Mn2P (P321, 9 atoms per cell, diffraction) | lab-measured | cell volume V 110.7 Å³
VPb2OF6 (C2/c, Z = 8, 100 K, diffraction) | lab-measured | cell volume V 1163 Å³
GeF4 (I-43m, Z = 2, diffraction) | lab-measured | cell volume V 165 Å³
CoBiPO5 (P21/c, 32 atoms per cell, 293 K, diffraction) | lab-measured | cell volume V 406.8 Å³
Na3V(PO3)3N (cubic, P213, Z = 4) | lab-measured | cell volume V 841.2 Å³
CaAgF4 (KBrF4 type, I4/mcm, 24 atoms per cell) | lab-measured | cell volume V 327.7 Å³
Ce3GaBr3 (Pm-3m, Z = 1, 293 K, diffraction) | lab-measured | cell volume V 216.5 Å³
BaZrO3 (perovskite, Pm-3m, 5 atoms per cell) | lab-measured | cell volume V 73.76 Å³
SrFe2As2 (tetragonal, I4/mmm, 10 atoms per cell, 300 K) | lab-measured | cell volume V 190.5 Å³
NiAl (B2, Pm-3m, 2 atoms per cell, kappa-iii precipitate in cast nickel-aluminium bronze) | lab-measured | cell volume V 23.89 Å³
ScGaPd2 (Fm-3m, Z = 4, diffraction) | lab-measured | cell volume V 255.6 Å³
AgGaO2 (Pna21, Z = 4, synchrotron powder XRD) | lab-measured | cell volume V 217.4 Å³
HfCr2 (MgZn2 type (C14), P63/mmc, Z = 4) | lab-measured | cell volume V 183.3 Å³
Eu2ZnP2 (Cmc21, Z = 4, 200 K, diffraction) | lab-measured | cell volume V 485.7 Å³
K2Ge2Se5 (P21/m, 36 atoms per cell, diffraction) | lab-measured | cell volume V 1155 Å³
AgBr (fcc, Fm-3m, Z = 4) | lab-measured | cell volume V 192.1 Å³
PbFe12O19 (magnetoplumbite, P63/mmc, 64 atoms per cell) | lab-measured | cell volume V 687.2 Å³
SrLiSbS3 (P21/c, 24 atoms per cell, 296 K, diffraction) | lab-measured | cell volume V 580.4 Å³
ThMn2Si2 (ThCu2Si2 type, I4/mmm, Z = 2, 293 K) | lab-measured | cell volume V 169.3 Å³
Pr2C(NO)2 (P-3m1, 7 atoms per cell, powder X-ray diffraction) | lab-measured | cell volume V 110.5 Å³
TiCl4 (P21/c, Z = 4, 150 K, diffraction) | lab-measured | cell volume V 592.5 Å³
Lu6MoO12 (R-3, hexagonal axes, 57 atoms per cell, powder X-ray diffraction) | lab-measured | cell volume V 727.5 Å³
LaF3 (hexagonal, P-3c1, 24 atoms per cell) | lab-measured | cell volume V 328.6 Å³
BAs (cubic, F-43m, Z = 4) | lab-measured | cell volume V 109.1 Å³
Fe3O4 (magnetite (spinel), Fd-3m, 56 atoms per cell, 296 K, X-ray diffraction) | lab-measured | cell volume V 591.6 Å³
CaGe2 (C12, R-3m, hexagonal axes, 18 atoms per cell) | lab-measured | cell volume V 414.9 Å³
KYb3F10 (Fm-3m, 112 atoms per cell, diffraction) | lab-measured | cell volume V 1494 Å³
Ba2Zr6BCl17 (I4/m, Z = 2, diffraction) | lab-measured | cell volume V 1301 Å³
RhCr3 (A15, Pm-3n, 8 atoms per cell, annealed at 1020 C for 450 h) | lab-measured | cell volume V 102.1 Å³
AmN (Fm-3m, Z = 4) | lab-measured | cell volume V 125 Å³
Mo2C (Mo2C type, pseudohexagonal, P-3m1, Z = 1) | lab-measured | cell volume V 36.91 Å³
Gd3Ga2 (I4/mcm, Z = 16, diffraction) | lab-measured | cell volume V 2050 Å³